Simulation summary

According to r²SCAN, CuMgPt2O6 in Cmmm has a VB1–VB2 splitting in the spin channel of the VBM of 0.51 eV.
According to r²SCAN with HSE06 band edges, V_Mg in Mg6CdZnO8 in P4/mmm (1a site at (0, 0, 0)) has a (0/-) charge transition level above the VBM of 0.04 eV, a (0/-) charge transition level below the CBM of 2.92 eV, a (-/2-) charge transition level above the VBM of 0.17 eV and a (-/2-) charge transition level below the CBM of 2.79 eV.
According to r²SCAN, LuTiO3Cl in C2/m (for T = 300 K) has a phonon thermal conductivity of 3.8 W m-1 K-1, a lattice thermal conductivity without isotope scattering of 3.8 W m-1 K-1, a lattice thermal conductivity at a grain size of 100 nm of 2.8 W m-1 K-1, a lattice thermal diffusivity α_L of 1.7 mm²/s, a C_V of 2.28 MJ/(m³ K) and a C_v-weighted anharmonic phonon linewidth as % of frequency of 2.7.
According to HSE, SrCa2In2As4 in C2/m has a computed direct band gap of 1.138 eV.
According to r²SCAN+rVV10, In2Hf2O7 in C2/m (in the Ga2Hf2O7 lattice) has a CBM effective mass of 0.40 mₑ.
At the HISS level, Co_Ag (next to 7 Ag and 3 Te) in RbAg3Te2 in P-1 (1 out of 18) shows a computed largest E_g near the Fermi energy of 1.365 eV, a computed electronic gap between occupied and empty levels of 1.365 eV, a net spin magnetization integrated over the cell of 2 μB and a largest local magnetic moment (spin contribution) of 1.934 μB.
Experimentally, BiB3O6 (C2) has a refractive index of 1.9518 (at 589 nm, greatest principal value). Experimentally, BiB3O6 (monoclinic, C2) has an electronic permittivity of 2.9 (single crystal, along b, 300 K, polarized IR reflectivity). According to r²SCAN shifted to the HSE06 gap, gamma-BiB3O6 in P21/c has a refractive index extrapolated to infinite wavelength of 1.96, a high-frequency dielectric constant of 3.85, a real part of the complex refractive index at 589 nm of 2.00, an optical birefringence (λ → ∞) of 0.047, a double refraction for 589 nm light of 0.050 and an Abbe value of 40.
According to r²SCAN+rVV10, C12H20N6O8S2Zn in C2/m has a Bader volume averaged over Zn sites of 8.8 Å3, a Bader volume averaged over C sites of 9.9 Å3, a Bader volume averaged over O sites of 16.7 Å3, a Bader volume averaged over N sites of 12.2 Å3, a Bader volume averaged over H sites of 4.3 Å3 and a Bader volume averaged over S sites of 32.0 Å3.
According to r²SCAN, CuAu8Ge2 in C2/m has a σ_abs/V for a small spherical nanoparticle in water at λ = 400–700 nm of 16 μm²/μm³ and a σ_abs/V for a small spherical nanoparticle in water at λ = 700–1350 nm of 3.4 μm²/μm³.
At the r²SCAN level, TlGd2CuS4 in Cmcm shows an enthalpy of formation of -1.66 eV/atom.
At the TM level, Ga2Al2NSb3 in C2 (remark: doubtful: the cell isn't fully relaxed) shows a mean atomic volume of 22.7 Å^3/atom.
At the r²SCAN level, KAg4Fe3F14 in R-3m shows an enthalpy of formation of -2.14 eV/atom.
According to r²SCAN, PrB2O4Cl in P-1 (for T = 300 K) has a phonon thermal conductivity of 3.7 W m-1 K-1, a lattice thermal conductivity without isotope scattering of 3.9 W m-1 K-1, a lattice thermal conductivity at a grain size of 100 nm of 3.2 W m-1 K-1, a lattice thermal diffusivity α_L of 1.9 mm²/s, a C_V of 2.00 MJ/(m³ K) and a C_v-weighted anharmonic phonon linewidth as % of frequency of 2.4.
At the r²SCAN level, Mn6AlGe in P4/mmm shows an electronic DOS at the Fermi energy of 0.48 per eV per atom.
According to HSE06, as a correction to r²SCAN+rVV10, the (11-1) face of Ag2ZnGeTe3S in Cm has a surface ionisation energy calculated with HSE06 of 5.27 eV and a surface HSE06 electron affinity of 4.67 eV.
At the DD-RSH-CAM level, V_C in 21R-SiC (3a site at (0, 0, 0.13)) shows a (2+/+) charge transition level below the CBM of 1.04 eV, a (+/0) charge transition level above the VBM of 2.16 eV and a (+/0) charge transition level below the CBM of 0.80 eV.